Computed values

According to HSE06, orthorhombic OsNaCs2O6 (Fmm2) has a calculated min. direct gap of 2.76 eV.
At the r2SCAN level, orthorhombic ScYS3 (Pnma) (at 300 K) shows a median vg of heat-carrying phonons along the κ_max direction of 2.1 km/s and a median lifetime of phonons carrying heat along the best-conducting direction of 2.7 ps.
According to r2SCAN, monoclinic BiPt2Ca2 (C2/c) has a shear modulus G of 27.1 GPa, a modulus of elasticity of 72.5 GPa, a Poisson's ratio σ of 0.34, a density of 9.74 g/cm3, a modulus of hydrostatic compression of 73.7 GPa and an AU of 0.25.
According to r2SCAN, tetragonal CoFeTa4 (I422) has a volume per atom of 15.4 A^3/atom.
According to r2SCAN, AlN (R3m) has a mean energy of the longitudinal polar phonons of 113 meV.
At the PBEsol+SOC level, tetragonal NiCaO2 (P4/mmm) shows a density of states N(E) averaged over approximately EF ± 0.2 eV of 0.616 states/eV per atom and a maximum on-site orbital magnetic moment (absolute value) of 0.058 μ_B.
At the r2SCAN level, PtGaGe (F-43m) shows a density of states at the Fermi energy of 0.31 per eV per atom.
At the r²SCAN+rVV10 level, rhombohedral SnGa2I6 (R3) shows an E_exf per unit area of 11.6 meV/Å², an E_exf of 60 meV per atom and a monolayer ionization potential of 6.16 eV.
At the r2SCAN level, orthorhombic MnLiK2P2 (Ibam) shows a product of resistivity and electron mean free path along the least favourable axis of 346 ×10⁻¹⁶ Ω m² and a spin polarization of the current of 100 %.
According to r2SCAN, orthorhombic Cu2Pd3Fe (Cmmm) has an electric field gradient Vzz at Fe of 1.87 ×10²¹ V/m² and an asymmetry parameter η of the Fe EFG tensor of 0.03.
At the r²SCAN+rVV10 level, trigonal lead(II) ferrocyanide (Pb2Fe(CN)6) (P-3) shows a bulk modulus B0 of 27 GPa.
According to r2SCAN, tetragonal Al2Au9Sr (I41/amd) has an abs(CQ) for Al of 4.77 MHz and a highest NQR transition frequency for Al of 1.41 MHz.
Experimentally, BaBrF (P4/nmm) has a band gap of 8.3 eV (excitation spectrum threshold). According to HSE06, PbFCl-type barium fluoride bromide has a calculated band-gap energy of 6.09 eV.
At the PET-OMat, on slabs that it relaxed and DFT didn't level, Pa3Sb4 (I-43d) (face: (1 0 0)) shows a weighted surface energy of the Wulff shape (slabs relaxed by MLIP only) of 0.90 J/m2, an A_hkl/A_total of the dominant {hkl} form in the Wulff construction (MLIP-only slab relaxation) of 45 %, a flatness of the Wulff polyhedron from surface slabs optimised solely by an ML potential of 1, an elongation ratio of the Wulff construction (ML-potential-relaxed slabs, no DFT relaxation) of 1, an equilibrium morphology sphericity from slabs optimized solely with a machine learning force field of 0.98 and a percentage of {100} faces in the equilibrium morphology by area, from slabs optimized solely with a machine-learning force field of 18.1 %.
According to r²SCAN+U, rhombohedral SrMnB2O6 (R-3) (at 300 K) has a frequency below which phonons contribute 50% of κL of 72 1/cm and a frequency below which phonons contribute 90% of κL of 258 1/cm.
At the r²SCAN+rVV10 level, R-3c Ga2O3(0001) on Fm-3m Xe(111) shows an ideal work of separation (W_sep) of 0.229 J/m2, a shortest interfacial contact distance of 3.36 Å and an interface dipole barrier of 0.379 eV.